Computed values

Crystal, Symmetry, System, Theory, Remark, Result, expt.
Cd3MnFe4Ga4S16, P1, -, r2SCAN, -, volume 22.4 Å³/atom, -
Y3Sc2, C2/c, -, r2SCAN, -, mean Bader basin volume (Y) 28.4 Å³; mean Bader basin volume (Sc) 32.2 Å³, -
MgCo3MnO8, No. 5, -, r2SCAN+U, -, net magnetic moment 0.00 μB/atom, -
(100) RuSe2 surface, No. 205, -, r2SCAN, -, surface ionization energy 5.16 eV, -
Ba2MgAs2, Cmc21, "(100) surface, ending in Ba2MgAs2 over Ba2MgAs2", r2SCAN+rVV10, -, outer atoms move out from slab middle (Mg) -0.08 Å, -
TiW3, Immm, (001) surface, r2SCAN, -, surface energy 3.18 J/m2, -
Na2AgF3, No. 71, -, vdW-DF3-opt1, -, volume 13.2 Å³/atom, -
Ba2Ag5Zn5, No. 38, -, r2SCAN, -, absorption of a small sphere in water (400 to 700 nm) 23 μm²/μm³; absorption of a small sphere in water (700 to 1350 nm) 4.2 μm²/μm³, -
AuInGa2As2Te2, No. 115, -, r2SCAN, -, theoretical band gap 0.00 eV, -
NaSc(SeO3)2, No. 62, -, r2SCAN+D3, -, lattice constant a 12.656 Å; lattice constant b 5.479 Å; lattice constant c 8.097 Å, "a = 12.807, b = 5.465, c = 8.141 Å (298 K, diffraction, on the paper's own axes)"
Hf2Fe3Ge, No. 166, -, r2SCAN, -, elastic constant (C11) 325 GPa; elastic constant (C12) 88.2 GPa; elastic constant (C13) 73.3 GPa; elastic constant (C33) 298 GPa; elastic constant (C44) 79.6 GPa; elastic constant (C14) 2.5 GPa, -
H5NCl2, No. 44, at 8 gigapascals, rVV10, -, lowest optical phonon at the zone centre (negative if imaginary) 147.2 cm⁻¹, -
NbRuNiAl, No. 119, at 8 gigapascals, PBEsol, -, volume 13.3 Å³/atom, -
In2Se2S, No. 109, -, HSE06, -, theoretical least direct gap 2.33 eV; theoretical band gap with spin-orbit coupling 2.26 eV, -
tetragonal titanium trialuminide (001) deposited on rhombohedral trinickel diselenide (10-11), -, -, r2SCAN+rVV10, -, work of separation 2.46 J/m²; shortest distance across 2.34 Å; contact potential -0.193 eV, -
CoNi3Ag2, No. 10, at the lattice parameters of CoNi3Cu2, PBEsol+DMFT, -, theoretical band gap 0.00 eV, -
LaAg6Si2, No. 123, -, r2SCAN, -, reflectance (450 nm) 54 %; reflectance (550 nm) 57 %; reflectance (633 nm) 54 %; reflectance (650 nm) 55 %, -
Li3Co3MnO8, No. 12, -, r2SCAN+U, -, field gradient Vzz (Mn) 2.23 ×10²¹ V/m²; field gradient's asymmetry (Mn) 0.67; quadrupole coupling size (Mn) 17.8 MHz; highest NQR line (Mn) 4.97 MHz, -
PbY2Br2, R-3m, -, r2SCAN+rVV10, -, mean Bader basin volume (Pb) 42.3 Å³; mean Bader basin volume (Y) 17.0 Å³; mean Bader basin volume (Br) 40.0 Å³, -
LiSnAs, No. 166, (10-10) plane strained biaxially by -2%, PET-OMAD-S (machine-learned potential), -, "energy relative to the unstrained cell 3.822 meV/atom; mean in-plane stress, positive in tension -1.418 GPa", -
Pt4Cu3Al2, No. 164, -, r2SCAN, -, unscreened plasma energy of free electrons 5.78 eV; least unscreened plasma energy over polarisations 4.08 eV; lowest plasmon 20.41 eV; plasmonic quality −ε1/ε2 at 633 nm 0.60; sunlight absorbed by an opaque piece 35 %; daylight through a 10 nm film 31 %, -
L12 TiCo3, No. 221, +2.4% uniaxial strain parallel to [111], CHGNet 0.3.0 (machine-learned potential), -, "energy relative to the unstrained cell 3.074 meV/atom; uniaxial stress, positive in tension 3.748 GPa", -
Cu4GeP10, No. 160, -, r2SCAN, -, hole mass (in the ab plane) 0.46 m_e; hole mass (along c) 0.63 m_e, -
tetragonal niobium tetratelluride (100) contact to rhombohedral AgScO2(11-20), -, -, r2SCAN+rVV10 with HSE06 band edges, this method failed a lab check: a barrier's change between two metals on one substrate, electron barrier 2.02 eV; hole barrier 1.50 eV, -
"a-In2O3–SiO2 (66.7 mol% In2O3, 33.3 mol% SiO2)", -, -, r2SCAN, a learned potential made the glass, static dielectric constant 14.602, -
Cu2Ag2Zn, No. 139, -, r2SCAN, without LO-TO splitting, highest zone-center phonon frequency 210 cm-1, -
Sr4BiMoH4, No. 65, -, HSE06, -, theoretical band gap 0.00 eV, -
CuTa2O6, No. 44, "Ag incorporated on the Cu sublattice (AgCu), 1 in every 4 substituted", PBEsol+DMFT, -, largest lasting moment of a d shell in the paramagnet 0.843 μB; largest instantaneous moment of a d shell 0.948 μB, -
InRuO4, P2/c, -, r2SCAN, -, elastic constant (C11) 237 GPa; elastic constant (C12) 150 GPa; elastic constant (C13) 158 GPa; elastic constant (C22) 257 GPa; elastic constant (C23) 133 GPa; elastic constant (C33) 330 GPa, -
KNb3O8, No. 63, "Mo incorporated on the Nb sublattice (MoNb), on the 8f position with (x, y, z) = (0, 0.37, 0.06)", r2SCAN with HSE06 band edges, -, zero phonon line (hole capture at charge 0) 3.13 eV; relaxation energy (hole capture at charge 0) 0.78 eV; mean phonon energy (hole capture at charge 0) 86 meV; lower bound on the Huang Rhys factor (hole capture at charge 0) 9.1; classical barrier to nonradiative capture (hole capture at charge 0) 1.76 eV; emission peak if radiative (hole capture at charge 0) 2.35 eV, -
KGdTe2, No. 166, -, r2SCAN0, -, net magnetic moment 1.75 μB/atom, -
Hf2Ru5SiB2, P4/mbm, -, r2SCAN, -, mean Bader charge (Hf) 1.74 e; mean Bader charge (Ru) -0.62 e; mean Bader charge (Si) 0.37 e; mean Bader charge (B) -0.36 e, -